DFT results

With PET-OMat-S+D3(BJ) (machine-learned potential), we obtain for Ba6SSe3Te2 in C2/m, monoclinic (under biaxial strain of -2.4% in the (100) plane) a volume of 36.1 Å³/atom. With DFT (r2SCAN), we obtain for a random substitutional alloy of Co2Fe0.25Ta0.75Ga in Fm-3m, cubic a volume of 12.6 Å³/atom. Calculations on ScCo2Sn in Fm-3m, cubic with MACE-MPA-0 (machine-learned potential) yield a volume of 14.8 Å³/atom. Measurements on ScCo2Sn (Fm-3m) find a volume of 14.81 Å³/atom (diffraction). With DFT (r2SCAN), we obtain for RbLiLu2O4 in Cmcm, orthorhombic a volume of 13.8 Å³/atom. With DFT (r2SCAN), we obtain for NiCuZn in Imm2 a volume of 11.6 Å³/atom. Calculations on Ca2InRuO6 in C2/m with DFT (r2SCAN) yield a volume of 12.3 Å³/atom. Calculations on AgS2 in C2/m, monoclinic with r²SCAN+rVV10 yield a volume of 20.9 Å³/atom. Calculations on Ca2SiGeO6 in Fm-3m with DFT (r2SCAN) yield a volume of 9.7 Å³/atom. With DFT (r2SCAN), we obtain for LaRuZn2 in Pnma, orthorhombic a volume of 19.6 Å³/atom. Calculations on C14H10F2O4S2 in P-1, triclinic with r²SCAN+rVV10 yield a volume of 10.3 Å³/atom. When it is measured, the volume is 11.00 Å³/atom (100 K, diffraction). With PET-OMat-S (machine-learned potential), we obtain for TaMo6 in R-3m a volume of 16.1 Å³/atom. Calculations on L21 Ni2ZrAl with OFR2 yield a volume of 14.0 Å³/atom. With r²SCAN+D3(BJ)-ATM, we obtain for AgAl2S4 in P-42m, tetragonal a volume of 21.6 Å³/atom. With r²SCAN+rVV10, we obtain for Sr6Bi2PN in P2_1/c, monoclinic a volume of 32.4 Å³/atom. With DFT (r2SCAN), we obtain for SrAu6Al in R-3m, rhombohedral a volume of 21.9 Å³/atom. With hybrid DFT (HSE06), we obtain for Al3GaN2PAs in Cm, monoclinic a volume of 15.4 Å³/atom.